DFT results

We ran MS2 on rhombohedral RbGeCl3 in R-3 and found that its computed bandgap energy is 4.51 eV. When RbGeCl3 (P21/m) is measured, the optical gap is 3.9 eV (powder, UV-visible absorption edge).
When hexagonal Al3ZnSr3Si2 in P-62m is calculated with HSE, the computed bandgap energy is 0.00 eV.
We ran HSE on tetragonal AgLaSr2F8 in I4/mmm and found that its computed bandgap energy is 5.55 eV.
When tetragonal AlRh2W in P4/mmm is calculated with HSE, the computed bandgap energy is 0.00 eV.